In experiments on CaHBr (P4/nmm), the volume is 19.62 Å³/atom (diffraction). According to DFT-r2SCAN, CaHBr [P4/nmm] has a V/N of 20 A^3/atom.